compound, symmetry, system, method, remark, atomic volume [Å³ per atom], measured
Mg4MnRh5, P4/mmm, -, r2SCAN, -, 15, -
C18H8N4O2, P21/c, P = 4 GPa, MACE-MPA-0+D3(BJ) (machine-learned potential), -, 9, "C18H8N4O2 (P21/c) at ambient pressure: volume = 10.16 Å³/atom (296 K, diffraction)"
ZnCd3SSe2Te, Amm2, -, PET-OMat-S+D3(BJ) (machine-learned potential), -, 28, -
BaNi3V2O8(OH)2, R-3m, -, r2SCAN+U, -, 12, "BaNi3V2O8(OH)2 (C2/m): volume = 11.60 Å³/atom (293 K, diffraction)"
Pt2Mo-type VNi2, -, (001) in-plane biaxial strain of -2.4%, MEAM (force field), doubtful: it relaxed to a cell whose proportions differ from the given one's by over 8%, 12, unstrained VNi2 (Immm): volume = 11.57 Å³/atom (diffraction)
Fe3CoP4, Pm, -, r2SCAN, -, 11, -
Y4MgRh3O12, P-1, -, r2SCAN, -, 11, -
ZnN2O6, Pa-3, uniaxially strained by -0.8% along [110], PBEsol, -, 12, -
Ba2AgNiSb2, P-6m2, -, PBEsol, -, 29, -
V2CrCo, P4/mmm, -, r2SCAN, -, 12, -
Sr2OBr2, Ibam, -, r2SCAN+rVV10, -, 27, -
Zr3Mn3Co3SiGe2, Imm2, -, HISS, -, 13, -
ScHfAu2, Fm-3m, -, revTPSS, -, 19, -
KLi2P, Fm-3m, -, HSE06, -, 18, -
MgLiCuZn, F-43m, -, LDA, -, 14, -
TiTaB3, Cmcm, -, r2SCAN, -, 10, -
Ba2Ga2O5, Imma, -, MACE-MPA-0 (machine-learned potential), -, 15, -
Fe2Pt3Al, Cmmm, -, PET-OMat-S (machine-learned potential), -, 14, -
CsAgTe, P4/nmm, -, HSE06, -, 36, -
Li2LaRuO6, Fm-3m, -, r2SCAN, -, 15, -
Y3FeCo6Ni2, R-3m, -, r2SCAN, -, 15, -
Cr2Ga2SeS5, Cm, FM ordering, r2SCAN+rVV10, -, 20, -
Sn4Se3S, R3m, -, HSE06, -, 28, -
MgWRh2, P4/mmm, -, r2SCAN+SOC, -, 15, -
MgLa2FeO6, R-3, -, r2SCAN, -, 11, -
TiPd4, I4/m, -, PET-MAD-S 1.6 (machine-learned potential), -, 15, -
LiSrVF6, P312, -, r2SCAN+U, -, 14, -
PbCdMnCl6, P-31c, -, r2SCAN+U+rVV10, -, 26, -
NaAg3HfS4, P-43m, -, rev-vdW-DF2, -, 25, -
Rb2AcScS4, P2/m, -, r2SCAN+rVV10, -, 28, -
Pb3SnS4, Pmm2, -, rev-vdW-DF2, -, 26, -
NaZnBe2F8, C2/m, -, r2SCAN, -, 12, -